First-principles data

[r2SCAN meta-GGA] Ga5Al7 in C2/m: formation energy = 0.09 eV per atom
[r2SCAN+rVV10] Ba6GeO2 in C2/m: formation energy = -1.42 eV per atom
[r2SCAN+rVV10] C16H12Cl3NO3 in P-1: formation energy = -0.14 eV per atom
[r2SCAN meta-GGA] Tb3Co11B4 in P6/mmm: formation energy = -0.29 eV per atom
[r2SCAN meta-GGA] Zr3CoBi in P21/m: formation energy = -0.34 eV per atom
[r2SCANh] chalcopyrite copper indium sulfide: formation energy = -0.69 eV per atom [expt.: formation enthalpy = -221.7 kJ/mol, or -0.5744 eV/atom]
[MS-PBEl] HfNbCu in P4/nmm: formation energy = -0.12 eV per atom
[r2SCAN meta-GGA] U4Os7Si6 in Im-3m: formation energy = -0.61 eV per atom